DFT results

Task: estimate the HSE06 result for FrLa3F10 (Fm-3m).
Answer: calculated bandgap 8.91 eV

In experiments on TaIr3 (Pm-3m), the volume is 14.67 Å³/atom (diffraction).
Q: What does OFR2 give for TaIr3 (R-3m)?
A: The cell volume per atom is 14.7 Å³/atom.